DFT results

| formula | space group | system | functional | result | measured |
|---|---|---|---|---|---|
| Li₂GeO₃ (lithium metagermanate) | C2/c, monoclinic | - | DFT (LDA) | magnetization M 0.00 μB per atom | - |
| La2RhSi | Amm2 | - | DFT-r2SCAN | E_hull (compound itself excluded from the hull) 49 meV per atom | - |
| Al2 Be3 Ni1 | P6₃/mmc, hexagonal | - | DFT-PBEsol | magnetization M 0.00 μB per atom | - |
| Be2 O4 Si2 Th3 | I4/mmm, tetragonal | - | DFT-r2SCAN | shear modulus μ 76.2 GPa; Young's modulus 192 GPa | - |
| Hg1 Pb1 S2 | R3̄m, rhombohedral | - | DFT-r2SCAN | magnetization M 0.00 μB per atom | - |
| PbF₄ (lead(IV) fluoride) | I4₁/amd, tetragonal | - | DFT-r2SCAN | shear modulus μ 29 GPa; Young's modulus 74 GPa | - |
| H4 N2 Te1 Zn1 | P2₁, monoclinic | - | r2SCAN+rVV10 | formation energy per atom -0.25 eV atom⁻¹ | - |
| AlSb (aluminium antimonide) | F4̄3m, cubic | 2 GPa | PBEsol on HSE06 bands with spin–orbit coupling | electron mobility averaged over all directions at 300 K 359.1 cm²/Vs; p-type carrier mobility at 300 K (orientational average) 498.6 cm²/Vs | AlSb (cubic, F-43m) at ambient pressure: electron mobility 200 cm²/(V s) (300 K), hole mobility 400 cm²/(V s) |
| Ba1 Pt1 | P6₃/mmc, hexagonal | - | DFT-PBEsol | formation energy per atom -0.74 eV atom⁻¹ | - |
| LiBaF3 | Pm-3m | at 2 GPa | DFT-PBEsol | frequency of the lowest Γ-point optical mode (negative values denote imaginary frequencies) 141.9 cm^-1; average lattice thermal conductivity at 300 K 3.482 W m⁻¹ K⁻¹; mean phonon thermal conductivity κ_ph at 300 K, excluding phonon-isotope scattering 3.494 W m⁻¹ K⁻¹ | - |
| Rb2Ti2O5 | C2/m | - | r2SCAN+rVV10 | ρ 3.91 g cm⁻³; E_hull (compound itself excluded from the hull) -2 meV per atom; cohesive energy E_c 5.81 eV atom⁻¹ | - |
| In3 Te2 Tl1 | P3m1, trigonal | - | PBEsol with the coupling to phonons | Sommerfeld constant γ 6.35 mJ/(mol K²) | - |
| Nb₂O₅ (niobia) | P4₁2₁2, tetragonal | - | DFT-r2SCAN | volume 14.0 A^3/atom | Nb2O5 (C2/c): volume 11.91 Å³/atom (diffraction) |
| Sr2AlTaO6 | P4/mmm | -0.5% uniaxial strain along [100] | HSE06@PBE | calculated E_g 3.02 eV | - |
| Cs2Tl2Al3F13 | P2/m | - | r2SCAN+rVV10 | ρ 5.04 g cm⁻³; E_hull (compound itself excluded from the hull) 33 meV per atom; cohesive energy E_c 4.82 eV atom⁻¹ | - |
| C4 I3 Y4 | C2/m, monoclinic | - | r2SCAN+rVV10 | magnetization M 0.00 μB per atom | - |